Calculations on a (100) slab of orthorhombic Y2GaSi2 [Immm] (4.0-Å-thick slab) with r2SCAN+D3(BJ) yield a calculated electronic band gap of 0.0 eV.
With r2SCAN, we obtain for LaCu4Sb3 [P4/mmm] a DOS at the Fermi level of 0.19 per eV per atom.
Calculations on cubic Sr2ScSnO6 [Fm-3m] with HSE06 yield a magnitude of the largest O magnetic moment within atomic spheres of 0.18 μB.
Calculations on zinc-blende magnesium selenide with RS-DDH yield a calculated electronic band gap of 4.1 eV. Experimentally, it has a band gap of 4.05 eV (zinc blende, 300 K).
With r2SCAN+rVV10, we obtain for orthorhombic hafnium sulphate (Hf(SO4)2) [Pnma] a bulk modulus K of 95 GPa.
With r2SCAN, we obtain for tetragonal osmium(IV) oxide (OsO2) [P42/mnm] a bulk modulus divided by modulus of rigidity of 2.87, a longitudinal sound velocity of 6.28 km/s, a transverse speed of sound of 3.06 km/s, an average sound speed v_avg of 3.44 km/s, a T_Debye of 466 K and a minimal lattice thermal conductivity (k_min) of 1.4 W/(m K).
With r2SCAN shifted to the HSE06 gap, we obtain for Ag2CdZn3Ga2S8 [P1] an index of refraction at 589 nm for light polarized almost perpendicular to the ac-plane of 2.46, a refractive index n for 589 nm light polarised at 8° to the c axis of 2.46 and a refractive index for 589 nm light polarised at an angle of 5° to the a-axis of 2.48.
With r2SCAN+rVV10, we obtain for C12H44Cl6N6O4 [P-1] a nitrogen 2p occupation number per atom of 3.6, a centroid of the occupied N 2p PDOS (E_VBM = 0) of -7.05 eV, a chlorine 3p occupation number per atom of 5.7 and a centroid of the occupied Cl 3p PDOS (E_VBM = 0) of -0.52 eV.
With r2SCAN + SOC, we obtain for electrons in the conduction band of orthorhombic ordered Mg0.5Cd0.5Se [Pmc21] a Seebeck coefficient S at T = 900 K and doping concentration 1e+18 cm⁻³ of -418 μV K⁻¹, a Seebeck coefficient S at T = 900 K and doping concentration 1e+19 cm⁻³ of -227 μV K⁻¹ and a Seebeck coefficient S at T = 900 K and doping concentration 1e+20 cm⁻³ of -81 μV K⁻¹.
With r2SCAN, we obtain for tetragonal LaAg2GeSi [I4mm] ((001) biaxial strain, ε = +2.4%) a lowest ω_opt(Γ) (< 0 if imaginary) of 62.31 cm^-1.
Calculations on δ-NiIn with r2SCAN yield a formation enthalpy of -0.1 eV/atom. In the lab, NiIn (P6/mmm) shows a formation enthalpy of -47.35 kJ/mol (298.15 K, experimental value quoted from Schmid).
With r2SCAN+rVV10, we obtain for Rb3CaPu2S6 [C2/m] a site-projected magnetic moment of Pu of 4.40 μB.
Calculations on tetragonal KSn2Cl5 [I4/mcm] with r2SCAN+rVV10 yield an E_above_hull of 0.0 meV atom⁻¹, an E_coh of 3.32 eV/atom, a crystallographic density D_x of 3.50 g/cm3 and a ΔE_f with SOC of -1.507 eV/atom.
With r2SCAN+rVV10, we obtain for the (110) surface of Y4C5 [Pbam] an E_vac − E_F of 3.6 eV.
Calculations on cubic MgTaCu4 [F-43m] with PBEsol yield a lowest ω_opt(Γ) (< 0 if imaginary) of 93.56 cm^-1, an electron-phonon mass enhancement parameter λ of 0.386 and a mean free path l_e of conduction electrons at 300 K of 4.177 nm.
With r2SCAN, we obtain for monoclinic BaSrCd4N4 [C2/m] a Γ-point frequency of the computational cell's topmost phonon branch of 457.7 cm^-1 and a mixing enthalpy with respect to P-3m1 SrCd2N2 and P-3m1 BaCd2N2 of 11.22 meV atom⁻¹.